Calculated properties

Formula & Symmetry & Case & Theory & Remark & Result & expt. \\
\hline
tetragonal Ag5Zn4Ga & P4/mmm & - & r2SCAN & - & real part of the dielectric function at 633 nm -16; absorptive part ε2 of the complex permittivity for 633 nm light 14 & - \\
orthorhombic sodium selenate & Cmcm & +0.75% uniaxial strain along [010] & PET-OMat-S (machine-learned potential) & - & mean atomic volume 14.6 Å³/atom & unstrained Na2SeO4 (Fddd): volume 13.94 Å³/atom (diffraction) \\
tetragonal RbScO2 & I-42d & - & r2SCAN & - & bulk modulus B 50 GPa & - \\
orthorhombic In4AlN5 & Imm2 & -1.2% uniaxial strain along [010] & GFN1-xTB (tight binding) & without LO-TO splitting & top zone-centre optical mode 485 1/cm & - \\
triclinic C4H6CdClN3O3S & P-1 & - & r2SCAN with spin–orbit coupling & - & Eg (r2SCAN+SOC) 5.17 eV & - \\
amorphous Ge29Se65Te6 & - & - & r2SCAN+rVV10 & a learned potential made the glass & mass density 4.297 g cm⁻³; elastic modulus 16.112 GPa; average coordination number 2.590; average bond length 2.401 angstrom; formation energy per atom -0.166 eV/atom & - \\
tetragonal Ba2Mg3AlGe4 & P-4m2 & - & r2SCAN & - & real part of the dielectric function at 633 nm 12; absorptive part ε2 of the complex permittivity for 633 nm light 14 & - \\
tetragonal SrRh2Sn2 & I4/mmm & - & r2SCAN & - & minimum rhodium–tin bond distance d_min 2.60 angstrom; minimum strontium–tin bond distance d_min 3.49 angstrom & - \\
orthorhombic ZrCoNiZn & F222 & -3% biaxial strain in the (110) plane & r2SCAN & - & lattice parameter a 5.589 angstrom; unit-cell parameter b 6.030 angstrom; unit-cell edge length c 6.365 angstrom; ρ 8.492 g cm⁻³; ⟨dNN⟩ 2.599 angstrom; shortest center-to-vertex distance in the Co coordination polyhedron 2.599 angstrom & - \\
zincblende gallium(III) nitride & - & - & r2SCAN & - & electronic dielectric permittivity εel (r2SCAN meta-GGA) 5.52 & electronic permittivity 5.35 (zinc blende, single crystal, 300 K) \\
orthorhombic CaAgSb & Pnma & free holes & HSE06 with spin–orbit coupling & - & thermoelectric power at 600 K and a carrier density of 1e+18 cm⁻³ 217 μV/K; thermoelectric power at 600 K and a carrier density of 1e+19 cm⁻³ 187 μV/K; thermoelectric power at 600 K and a carrier density of 1e+20 cm⁻³ 76 μV/K & - \\
tetragonal Pt3AgZn2 & P4/mmm & - & r2SCAN & - & elastic tensor component C11 302 GPa; elastic tensor component C12 103 GPa; elastic tensor component C13 162 GPa; elastic tensor component C33 211 GPa; elastic tensor component C44 73.6 GPa; elastic tensor component C66 45.5 GPa & - \\
orthorhombic Y2MnGe4O12 & Cmme & - & HSE06 & - & high-frequency dielectric constant ε∞ 3.29; real part of the refractive index 1.81; optical birefringence 0.012; normal-incidence reflectivity from ε∞ 0.084; electronic polarizability volume 25.4 Å³ per formula unit & - \\
KTl2PaBr8 & P2/m & - & r2SCAN+rVV10 & - & minimum protactinium–bromine bond distance d_min 2.70 angstrom; minimum thallium–bromine bond distance d_min 3.02 angstrom; minimum potassium–bromine bond distance d_min 3.17 angstrom & - \\
NpI4Cl & I4/m & - & r2SCAN+rVV10 & - & mean atomic volume 40.9 Å³/atom & - \\
Cu3TaTe4 & P-43m & - & r2SCAN & - & r²SCAN bandgap excluding SOC 1.27 eV & - \\